Computed values

r2SCAN+U gives tetragonal SrCrO3 a hyperbolic bandwidth of 0.72 eV and a mean ε2 over 800–2500 nm (interband only, no Drude term) of 1.5.

r²SCAN gives Nb3Ru5 (Cmmm, no. 65) a ħω_p (intraband, unscreened) of 4.58 eV, a minimum unscreened plasma energy over polarizations of 4.17 eV, a lowest-energy plasmon of 10.98 eV, a solar absorptance at zero transmittance of 38 %, a luminous transmittance of a 10 nm thick film of 9 % and a hyperbolic bandwidth of 0.00 eV.

SevenNet-l3i5 (machine-learned potential) gives LaCo2BC (I4mm) a bulk modulus of 139 GPa.

r2SCAN+U gives SrMgCo2F8 (P2/m) a Néel point of 5.6 K, a mean-field ordering temperature of 21 K, a Curie–Weiss θ of -8.6 K, a bandwidth of spin-wave excitations of 4.4 meV, a spin-wave velocity along the fastest direction of 1.5 km/s and a spin-wave velocity along the slowest direction of 0.06 km/s.

r²SCAN gives Ca2BiSbO6 (R3, no. 146) (remark: signs depend on the cell's orientation) a second-order nonlinear coefficient d33 of -5.81 pm/V, a second-order nonlinear coefficient d31 of -2.25 pm/V, a second-order nonlinear coefficient d22 of 1.07 pm/V and a second-order nonlinear coefficient d11 of 0.80 pm/V.

r²SCAN predicts that a dilute Hf solute in Ca4Ni3C5 (C2/m) (remark: it replaces Ca) has a solution enthalpy at the solid solubility limit of 2.35 eV, a solute relaxation volume of -6.8 Å³ per solute atom and an impurity moment μ_imp of 0.2 μB.

r²SCAN gives HfTaTc2 (Fm-3m) a Fermi-level DOS projected onto Hf 5d orbitals (per eV per Hf atom) of 0.24, a Fermi-level DOS projected onto Ta 5d orbitals (per eV per Ta atom) of 0.29 and a Fermi-level DOS projected onto Tc 4d orbitals (per eV per Tc atom) of 1.10.

PET-OMat-S (machine-learned potential) gives CoCu5 (P4/mmm, no. 123) (uniaxial strain ε = +2.25% along [001]) (remark: without LO-TO splitting) a highest-frequency Γ mode without LO–TO splitting of 246 cm^-1.

r2SCAN+rVV10 shifted to the HSE06 gap predicts that Na3NpO4(OH)2·6H2O (C2/c, no. 15) has a refractive index in the long-wavelength limit of 1.63, an optical permittivity ε_opt of 2.67, a real refractive index (589 nm) of 1.66, an optical birefringence (λ → ∞) of 0.135, a double refraction for 589 nm light of 0.149 and a V-number of 33.

r²SCAN gives La2Al4O9 (Pbam) a ΔEf of -3.4 eV/atom.

r²SCAN gives ScPt2Sn(110) surface (Fm-3m, no. 225) (ScPt2Sn-terminated, with ScPt2Sn beneath) a tensile surface stress τ averaged over in-plane directions of 2.6 N/m.

r²SCAN gives Zn4Ga5Al2 (Immm, no. 71) a g(EF) of 0.30 per eV per atom.

r2SCAN with HSE06 band edges gives substitutional La on the Ca site in CaF2 (Pnma, no. 62) (remark: further charges may be stable) an unpaired electron count at charge +1 of 0.00 and an unpaired electron count at charge 0 of 1.

GGA-PBEsol gives Zn substituting for Al (3-fold site) in Mg3FeAl9Si5 (P-62m) (1 in 18) an electronic density of states near the Fermi level (within about 0.4 eV) of 0.241 states/eV per atom.

r2SCAN-L gives CaCd2P2 (P-3m1, no. 164) a mean atomic volume of 22 A^3/atom. Measurements on CaCd2P2 (P-3m1) find a volume of 22.28 Å³/atom (diffraction).

r2SCAN+SOC gives negative charge carriers (e⁻) in C10H24BrN2NaO5 (C2, no. 5) (remark: The electrons are so heavy that they may hop rather than move in bands, which the calculation assumes) a Seebeck coefficient S at T = 900 K and doping concentration 1e+18 cm⁻³ of -784 μV/K, a Seebeck coefficient S at T = 900 K and doping concentration 1e+19 cm⁻³ of -586 μV/K, a Seebeck coefficient S at T = 900 K and doping concentration 1e+20 cm⁻³ of -387 μV/K and a Seebeck coefficient S at T = 900 K and doping concentration 1e+21 cm⁻³ of -184 μV/K.

HSE03 predicts that NbSbTe (P4/nmm, no. 129) has a computed bandgap of 0.0 eV.

r2SCAN+rVV10 gives KSnSb (P6_3mc, no. 186) an E_above_hull of 0.0 meV atom⁻¹, a cohesion energy of 2.82 eV/atom, a mass per unit volume of 4.31 g/cm^3 and an E_form (SOC) of -0.429 eV/atom.

HSE06 gives LuRuIrGa2 (I-4m2, no. 119) (using the LaRuIrGa2 cell parameters) a computed bandgap of 0.0 eV.

r²SCAN gives rhombohedral Al4C3 (R-3m) an E_above_hull of 0.0 meV atom⁻¹, a cohesion energy of 5.54 eV/atom and a mass per unit volume of 2.98 g/cm^3. As measured, it has a density of 2.99 g/cm³ (specific gravity).

r2SCAN+U predicts that Na2CaUCl8 (P2/m, no. 10) has a me* (DOS) of 13 m0, an effective density of states in the conduction band at 300 K of 1.2e+21 per cm³, an energy separation to the next conduction band of the same spin of 0.00 eV, an energy offset to the CBM of the other spin channel of 0.93 eV, a hole eff. mass of 35 m0 and a DOS effective mass m*_DOS (holes) of 9.0 m0.

HSE06 gives CsTlSeO4 (I-4, no. 82) a computed minimum direct band gap of 5.32 eV, a computed band gap with SOC of 5.03 eV and a computed smallest same-k valence-to-conduction gap with SOC of 5.06 eV.

r2SCAN+rVV10 shifted to the HSE06 gap gives Rb4Na2BiSb (P-6m2) a refractive index in the long-wavelength limit of 2.69, an optical permittivity ε_opt of 7.23, a real refractive index (589 nm) of 3.21, an optical birefringence (λ → ∞) of 0.139, a double refraction for 589 nm light of 0.071 and a direct absorption edge (α = 1 μm⁻¹) of 0.84 eV.

r2SCAN+SOC gives hole-type charge carriers in Y3AuO6 (P-1, no. 2) a Seebeck coefficient S at T = 900 K and doping concentration 1e+18 cm⁻³ of 788 μV/K, a Seebeck coefficient S at T = 900 K and doping concentration 1e+19 cm⁻³ of 590 μV/K, a Seebeck coefficient S at T = 900 K and doping concentration 1e+20 cm⁻³ of 392 μV/K and a Seebeck coefficient S at T = 900 K and doping concentration 1e+21 cm⁻³ of 198 μV/K.

r2SCAN+U gives LiNi2O4 (I41/amd) a mass per unit volume of 4.84 g/cm^3, a signed distance to the hull of all other phases (positive above) of 33 meV atom⁻¹ and an electronic DOS g(EF) of 0.44 per eV per atom.

r2SCAN+U predicts that CoFeO3 (Pnma, no. 62) has a bulk modulus of 221 GPa.

r2SCAN+rVV10 predicts that Ag2BeCl4 (I-42m, no. 121) has a highest ν_NQR(Cl) of 7.15 MHz.

r²SCAN gives Pd2SbTe (P-6m2, no. 187) (along: 0 0 1) an ideal strength in tension of 8.1 GPa and an elongation at peak tensile stress of 20 %.

LDA predicts that Ta4N3 (I4/mmm, no. 139) (uniaxial strain ε = +0.8% along [001]) has a mean atomic volume of 11 A^3/atom.

r²SCAN gives ScCoPtIn (F-43m, no. 216) a mean atomic volume of 17 A^3/atom.

r²SCAN gives the amorphous SiO2–Pt3Au interface (remark: a learned potential made the glass) a WF_eff of 5.114 eV, an electrode work function (WF) after interface cleavage of 5.410 eV and an ideal work of separation with unrelaxed surfaces of 0.333 J/m².

AM05 predicts that a neutral Cd vacancy (next to 3 Se and 1 Te) in MgCd4Se2Te3 (Cm) (30-atom cell) (remark: doubtful: the moment doesn't fit the electron count, so bands are partly filled on this k-mesh) has a net spin magnetic moment per cell of 0.683 μB and a largest atomic spin magnetic moment of 0.108 μB.